Simulation summary

We ran LDA on wurtzite CdTe and found that its V/N is 33 Å3/atom. In the lab, CdTe (F-43m) shows a volume of 34.01 Å³/atom (diffraction).

We ran PBEsol on double perovskite WCdBa2O6 (at 12 GPa) and found that its V/N is 13 Å3/atom.

When Nb4VSi3 (I4/mcm) is calculated with r²SCAN, the V/N is 15 Å3/atom.

When Ba3CuTi2O8 (C2/m) is calculated with r2SCAN+U, the V/N is 16 Å3/atom.

We ran r²SCAN on SnSi3 (Cmcm) and found that its V/N is 23 Å3/atom.

When Pt2Ta (I4/mmm) is calculated with HSE06, the V/N is 16 Å3/atom. In experiments on Pt2Ta (Cmcm), the volume is 15.90 Å³/atom (diffraction).

We ran r2SCAN+U on TiCuF6 (P-1) and found that its V/N is 13 Å3/atom.

We ran r2SCAN-L on Sn2Cu2Ca (P4/nmm) and found that its V/N is 21 Å3/atom.